DFT results

| Crystal | Symmetry | System | Theory | Remark | Result | experimental value |
|---|---|---|---|---|---|---|
| 2H-SnS2 | P-3m1 | at 6 GPa | PBEsol+D3(BJ) | - | calculated energy gap 0.51 eV | SnS2 (P-3m1): band gap = 2.1 eV (n-type) |
| Br6 Li1 Mn1 Ru1 | C2 | - | r2SCAN+U+rVV10 | - | density ρ 4.57 g/cm^3; decomposition energy ΔEd (compound minus competing phases) 47 meV atom⁻¹ | - |
| Cl7 Mn2 Na2 | C2/m | - | r2SCAN+U | - | density ρ 2.56 g/cm^3; decomposition energy ΔEd (compound minus competing phases) 43 meV atom⁻¹ | - |
| β-platinum(II) bromide | - | - | r2SCAN+rVV10 | - | density ρ 7.28 g/cm^3; decomposition energy ΔEd (compound minus competing phases) 31 meV atom⁻¹; atomization energy per atom 3.29 eV per atom | PtBr2 (phase not stated): density = 6.65 g/cm³ (298 K), cohesive energy = 2.96 eV per atom (heats of formation) |
| B2 Ru3 Sm1 | P6/mmm | - | PBE | 4f levels left out | calculated energy gap 0.00 eV | - |
| Al1 C1 Li1 | Pnma | - | r²SCAN | - | volume per atom 10.0 Å3/atom | - |
| Ru1 Ta1 Ti1 W1 | F-43m | in the unit cell of TaWMoRu | PBEsol | - | bulk modulus 238 GPa | - |
| tetragonal lead titanate | P4mm | +1.5% (001) biaxial strain | PBEsol | - | mean clamped-ion dielectric constant 7.462; zero-frequency electronic refractive index (directional average) 2.732 | unstrained PbTiO3 (P4mm): electronic permittivity = 7 (300 K), refractive index = 2.6977 (at 589 nm) |
| C3 N1 Ti4 | Pm-3m | -1.5% [001] uniaxial strain | PET-MAD-S 1.6 (machine-learned potential) | - | wavenumber of the lowest-lying optical phonon at the Brillouin zone centre (negative if imaginary) 248.0 cm^-1 | - |
| Co2 O5 Rb2 | C2/m | - | r2SCAN+U | - | formation energy -1.22 eV per atom | - |
| fcc titanium | - | - | PBEsol | - | volume per atom 16.6 Å3/atom | Ti (P63/mmc): volume = 17.66 Å³/atom (diffraction) |
| I10 In6 Pb1 | P-31c | - | r2SCAN+rVV10 | - | formation energy -0.50 eV per atom | - |